{"formula": "Mo₃TaTi₂", "sg": "P2/m", "xc": "r2SCAN", "V/N [Å³ per atom]": 16.1}
{"formula": "Ge₁₁Si", "sg": "C222", "xc": "PBEsol", "V/N [Å³ per atom]": 22.7}
{"formula": "Hf₂In₃Sc", "sg": "Cmmm", "xc": "r2SCAN", "V/N [Å³ per atom]": 21.6}
{"formula": "O₂Si", "sg": "I4₁/amd", "xc": "rigid-ion Morse (force field)", "remark": "doubtful: it relaxed to a cell whose proportions differ from the given one's by over 8%", "V/N [Å³ per atom]": 9.0, "observed": "O2Si (P3121): volume 12.62 Å³/atom (diffraction)"}